DFT results

Ag1 Cl6 Pb1 Rb2 in P2_1/c by r2SCAN+rVV10 -> silver 4d density of states at the Fermi energy per eV per silver atom 0.30, lead 6s density of states at the Fermi energy per eV per lead atom 0.28, lead 6p density of states at the Fermi energy per eV per lead atom 0.031, chlorine 3p density of states at the Fermi energy per eV per chlorine atom 0.16
1T-MoS2 in P-3m1 by r2SCAN+rVV10 -> R at λ = 450 nm 27 %, R at λ = 550 nm 35 %, R at λ = 633 nm 42 %, R at λ = 650 nm 43 %
In1 Mg1 Sc2 in Fm-3m by DFT-LDA -> density of states within about 0.2 eV of the Fermi energy 0.843 states/eV per atom, avg. Fermi velocity v_F 2.277 10⁵ m/s
Ag2 Cs2 Np1 Te4 in C2/m by r2SCAN+rVV10 shifted to the HSE06 gap -> n_∞ 2.78, optical dielectric constant 7.75, real refractive index (589 nm) 2.60, static electronic birefringence 0.460, refractive-index anisotropy at 589 nm 0.246, direct-transition absorption onset at α = 1 × 10⁴ cm⁻¹ 1.11 eV
Hf3 Se4 Te2 in P3m1 by r2SCAN+D3(BJ) -> lowest zone-centre optic mode frequency (negative when imaginary) 17.03 cm-1
In1 Se3 Y1 Zn1 in Cmcm by r2SCAN+rVV10 shifted to the HSE06 gap -> refractive index for 589 nm light polarised parallel to the a-axis 3.12, b-axis refractive index at 589 nm 3.18, refractive index n_c at 589 nm 3.05
Au1 Ti2 Zn2 in P4/mbm by r²SCAN -> DOS at E_F 0.61 per eV per atom
Al0.625Ga0.375As0.6875P0.3125/AlAs interface on a (110) GaAs substrate by HSE06 with spin–orbit coupling -> CBM of AlAs relative to Al0.625Ga0.375As0.6875P0.3125 -0.109 eV, VBM of Al0.625Ga0.375As0.6875P0.3125 relative to AlAs 0.111 eV, calculated E_g(Al0.625Ga0.375As0.6875P0.3125) 1.967 eV, calculated E_g(AlAs) 1.969 eV
AgF2 in P41212 by PBE0 -> calculated E_g (direct) 3.47 eV, mass per unit volume 5.42 g/cm^3, formation energy ΔE_cp relative to the most competing phases 21 meV/atom; vs observed: AgF2 (alpha-AgF2, Pbca): band gap = 2.2 eV (ceramic, spectroscopic ellipsometry); AgF2 (orthorhombic, Pbca): density = 5.942 g/cm³
As1 Fe1 P1 in Pmn2_1, at 600 K by r²SCAN -> phonon thermal conductivity along the a axis 21 W/m-K, κ_lat (b axis) 13 W/m-K, lattice thermal conductivity along [001] 17 W/m-K
C11H5F4NO in P-1 by r2SCAN+rVV10 -> N 2p electron count per atom (filled states) 4.1, band center ε_2p − E_VBM of occupied N states -5.53 eV, F 2p electron count per atom (filled states) 5.2, band center ε_2p − E_VBM of occupied F states -6.45 eV
Cu3AsSeS3 in Aem2 by MACE-MPA-0 (machine-learned potential) -> V/N 19.4 Å3/atom